Within r2SCAN, Li₃ScAs₂ (P3̄m1, trigonal) is found to have an energy above hull of 25 meV/atom, a cohesive energy of 3.47 eV/atom, a states at Fermi level of 0.012 per eV per atom, an unenhanced Sommerfeld coefficient of 0.18 mJ/(mol K²) and a density of 3.74 g/cm³.
Within r2SCAN, PtGe₂ (platinum digermanide) (Pnnm, orthorhombic) is found to have an energy above hull of 16 meV/atom, a cohesive energy of 4.80 eV/atom, a states at Fermi level of 0.34 per eV per atom, an unenhanced Sommerfeld coefficient of 2.40 mJ/(mol K²), a density of 10.64 g/cm³ and a formation energy with spin-orbit coupling of -0.312 eV/atom.
Mg₂Pd₃In (P3̄m1, trigonal) was studied in r2SCAN, where its energy above hull equals 0.0 meV/atom, its cohesive energy equals 3.73 eV/atom, its states at Fermi level equals 0.36 per eV per atom, its unenhanced Sommerfeld coefficient equals 5.10 mJ/(mol K²) and its density equals 8.19 g/cm³.
Y₂Sc₄In₃C₃ (C2/c, monoclinic) was studied in r2SCAN, where its energy above hull equals 41 meV/atom, its cohesive energy equals 5.18 eV/atom, its states at Fermi level equals 0.50 per eV per atom, its unenhanced Sommerfeld coefficient equals 14.0 mJ/(mol K²) and its density equals 5.20 g/cm³.
Sr₂PtI (P2₁/m, monoclinic) was studied in r2SCAN+rVV10, where its energy above hull equals 0.0 meV/atom, its cohesive energy equals 4.09 eV/atom, its states at Fermi level equals 0.38 per eV per atom, its unenhanced Sommerfeld coefficient equals 3.60 mJ/(mol K²), its density equals 6.42 g/cm³ and its formation energy with spin-orbit coupling equals -1.187 eV/atom.
Within r2SCAN, Er2Al3Si2 (C2/m) is found to have an energy above hull of 0.0 meV/atom, a states at Fermi level of 0.26 per eV per atom, an unenhanced Sommerfeld coefficient of 4.34 mJ/(mol K²) and a density of 6.05 g/cm³.
LaY₂SnN (P4/mmm, tetragonal) was studied in r2SCAN, where its energy above hull equals 107 meV/atom, its cohesive energy equals 5.18 eV/atom, its states at Fermi level equals 0.65 per eV per atom, its unenhanced Sommerfeld coefficient equals 7.65 mJ/(mol K²), its density equals 6.29 g/cm³ and its formation energy with spin-orbit coupling equals -1.140 eV/atom.
Measurements on AuSe (C2/m) find a formation enthalpy of -7.95 kJ/mol (powder, 298.15 K, Knudsen effusion vapour pressure). AuSe (gold monoselenide) (I4/m, tetragonal) was studied in r2SCAN+rVV10, where its energy above hull equals 74 meV/atom, its cohesive energy equals 3.27 eV/atom, its states at Fermi level equals 0.25 per eV per atom, its unenhanced Sommerfeld coefficient equals 1.20 mJ/(mol K²), its density equals 9.69 g/cm³ and its formation energy with spin-orbit coupling equals -0.007 eV/atom.
Within r2SCAN, CaPdSi (P2₁/c, monoclinic) is found to have an isochoric heat capacity (50 K) of 19.8 J/(mol K), an isochoric heat capacity (100 K) of 44.1 J/(mol K), an isochoric heat capacity (200 K) of 63.6 J/(mol K), an isochoric heat capacity (298 K) of 69.3 J/(mol K), an isochoric heat capacity (600 K) of 73.5 J/(mol K) and an isochoric heat capacity (1000 K) of 74.4 J/(mol K).
Within PBEsol+DMFT, AgCu₂S₂O₁₀ (C2/m, monoclinic) (at 7.5 GPa) is found to have an electronic heat capacity coefficient γ of 1092.6 mJ/(mol K²).
Within r2SCAN, Sc₂CrSi₂ (C2/m, monoclinic) is found to have an energy above hull of 40 meV/atom, a cohesive energy of 4.84 eV/atom, a states at Fermi level of 0.49 per eV per atom, an unenhanced Sommerfeld coefficient of 5.80 mJ/(mol K²) and a density of 3.75 g/cm³.
EuCoOS (P6₃mc, hexagonal) was studied in r2SCAN, where its isochoric heat capacity (50 K) equals 23.6 J/(mol K), its isochoric heat capacity (100 K) equals 50.0 J/(mol K), its isochoric heat capacity (200 K) equals 77.6 J/(mol K), its isochoric heat capacity (298 K) equals 88.0 J/(mol K), its isochoric heat capacity (600 K) equals 96.4 J/(mol K) and its isochoric heat capacity (1000 K) equals 98.4 J/(mol K).
Li₂Mg₂NiRhIn₂ (P4̄m2, tetragonal) was studied in r2SCAN, where its energy above hull equals 5 meV/atom, its cohesive energy equals 3.06 eV/atom, its states at Fermi level equals 0.40 per eV per atom, its unenhanced Sommerfeld coefficient equals 7.52 mJ/(mol K²) and its density equals 5.91 g/cm³.
Y₆SbTe₃Se₂ (C2/m, monoclinic) was studied in r2SCAN+rVV10, where its energy above hull equals 37 meV/atom, its cohesive energy equals 5.19 eV/atom, its states at Fermi level equals 0.43 per eV per atom, its unenhanced Sommerfeld coefficient equals 12.1 mJ/(mol K²), its density equals 6.06 g/cm³ and its formation energy with spin-orbit coupling equals -1.700 eV/atom.
Mn₂Al₅ (C2/m, monoclinic) was studied in r2SCAN, where its energy above hull equals 38 meV/atom, its cohesive energy equals 3.69 eV/atom, its states at Fermi level equals 0.38 per eV per atom, its unenhanced Sommerfeld coefficient equals 6.23 mJ/(mol K²) and its density equals 3.99 g/cm³.
amorphous SiLaAlOxNy (Si:La:Al = 81:14:5, O:N = 44:56) was studied in r2SCAN+rVV10 (remark: a learned potential made the glass), where its vibrational entropy at 300 K equals 1.60 k_B per atom and its zero-point energy equals 101 meV/atom.
amorphous Sn₀.₇₃W₀.₁₉In₀.₀₈O₂.₁₅ was studied in r2SCAN+rVV10 (remark: a learned potential made the glass), where its vibrational entropy at 300 K equals 2.45 k_B per atom and its zero-point energy equals 70.1 meV/atom.
Within r2SCAN+rVV10, Ag5PTe2Se4 (Amm2) is found to have an energy above hull of 60 meV/atom, a cohesive energy of 3.00 eV/atom, a states at Fermi level of 0.17 per eV per atom, an unenhanced Sommerfeld coefficient of 4.7 mJ/(mol K²), a density of 6.43 g/cm³ and a formation energy with spin-orbit coupling of -0.061 eV/atom.
Within r2SCAN, MgGa₂GeO₆ (C2/c, monoclinic) is found to have a vibrational entropy (50 K) of 10 J/(mol K), a vibrational entropy (100 K) of 42 J/(mol K), a vibrational entropy (200 K) of 116 J/(mol K), a vibrational entropy (298 K) of 181 J/(mol K), a vibrational entropy (600 K) of 327 J/(mol K) and a vibrational entropy (1000 K) of 447 J/(mol K).
Within r2SCAN, SrPd₂InSn (P4/nmm, tetragonal) is found to have an energy above hull of 1 meV/atom, a cohesive energy of 3.86 eV/atom, a states at Fermi level of 0.55 per eV per atom, an unenhanced Sommerfeld coefficient of 6.50 mJ/(mol K²), a density of 7.60 g/cm³ and a formation energy with spin-orbit coupling of -0.729 eV/atom.
Within r2SCAN, TiNb₂Mo₃ (Cmmm, orthorhombic) is found to have an energy above hull of 37 meV/atom, a cohesive energy of 5.83 eV/atom, a states at Fermi level of 1.04 per eV per atom, an unenhanced Sommerfeld coefficient of 14.70 mJ/(mol K²) and a density of 8.82 g/cm³.
Within r2SCAN, Ag₂ZrSn (P4/mmm, tetragonal) is found to have an energy above hull of 98 meV/atom, a cohesive energy of 3.87 eV/atom, a states at Fermi level of 0.38 per eV per atom, an unenhanced Sommerfeld coefficient of 3.60 mJ/(mol K²), a density of 8.82 g/cm³ and a formation energy with spin-orbit coupling of -0.200 eV/atom.
SrPd2Au4 (I4/mmm) was studied in r2SCAN, where its energy above hull equals 20 meV/atom, its cohesive energy equals 3.84 eV/atom, its states at Fermi level equals 0.33 per eV per atom, its unenhanced Sommerfeld coefficient equals 5.46 mJ/(mol K²), its density equals 13.47 g/cm³ and its formation energy with spin-orbit coupling equals -0.453 eV/atom.
Within r2SCAN+rVV10, Be2(BO3)(OH)·H2O (P1) is found to have an isochoric heat capacity (50 K) of 11 J/(mol K), an isochoric heat capacity (100 K) of 35 J/(mol K), an isochoric heat capacity (200 K) of 82 J/(mol K), an isochoric heat capacity (298 K) of 122 J/(mol K), an isochoric heat capacity (600 K) of 195 J/(mol K) and an isochoric heat capacity (1000 K) of 232 J/(mol K).
Ba₄Zn₃Ga (Pmm2, orthorhombic) was studied in r2SCAN, where its energy above hull equals 3 meV/atom, its cohesive energy equals 2.19 eV/atom, its states at Fermi level equals 0.65 per eV per atom, its unenhanced Sommerfeld coefficient equals 12.16 mJ/(mol K²) and its density equals 4.89 g/cm³.
Within r2SCAN, ZrIr2Si2 (I4/mmm) is found to have an energy above hull of 17 meV/atom, a cohesive energy of 6.85 eV/atom, a states at Fermi level of 0.31 per eV per atom, an unenhanced Sommerfeld coefficient of 3.70 mJ/(mol K²), a density of 11.41 g/cm³ and a formation energy with spin-orbit coupling of -0.982 eV/atom.
Co₃Ni (Pm3̄m, cubic) was studied in r2SCAN, where its energy above hull equals 14 meV/atom, its cohesive energy equals 4.72 eV/atom, its states at Fermi level equals 0.73 per eV per atom, its unenhanced Sommerfeld coefficient equals 6.92 mJ/(mol K²) and its density equals 9.14 g/cm³.
Within r2SCAN, ordered Hf₀.₃₇₅Zr₀.₅Ti₀.₁₂₅N (R3̄m, rhombohedral) is found to have an energy above hull of 56 meV/atom, a cohesive energy of 7.21 eV/atom, a states at Fermi level of 0.34 per eV per atom, an unenhanced Sommerfeld coefficient of 1.62 mJ/(mol K²), a density of 9.49 g/cm³ and a formation energy with spin-orbit coupling of -1.906 eV/atom.
Within PBEsol+DMFT, LaCoGe (P4/nmm, tetragonal) is found to have an electronic heat capacity coefficient γ of 19.911 mJ/(mol K²).
Mg₂Ir₂Si (C2/c, monoclinic) was studied in r2SCAN, where its energy above hull equals 0.0 meV/atom, its cohesive energy equals 5.10 eV/atom, its states at Fermi level equals 0.18 per eV per atom, its unenhanced Sommerfeld coefficient equals 2.10 mJ/(mol K²), its density equals 8.92 g/cm³ and its formation energy with spin-orbit coupling equals -0.618 eV/atom.
In the lab, Pb2MoO5 (C2/m) shows a standard entropy of 245 J/(mol K) (powder, 298.15 K, integrated low-temperature heat capacity). Pb2MoO5 (C2/m) was studied in r2SCAN, where its vibrational entropy (50 K) equals 43.2 J/(mol K), its vibrational entropy (100 K) equals 99.2 J/(mol K), its vibrational entropy (200 K) equals 183.2 J/(mol K), its vibrational entropy (298 K) equals 243.2 J/(mol K), its vibrational entropy (600 K) equals 365.6 J/(mol K) and its vibrational entropy (1000 K) equals 463.2 J/(mol K).
Y₂Sc₂BCl₅ (C2/m, monoclinic) was studied in r2SCAN, where its energy above hull equals 21 meV/atom, its cohesive energy equals 4.82 eV/atom, its states at Fermi level equals 0.37 per eV per atom, its unenhanced Sommerfeld coefficient equals 8.7 mJ/(mol K²) and its density equals 3.27 g/cm³.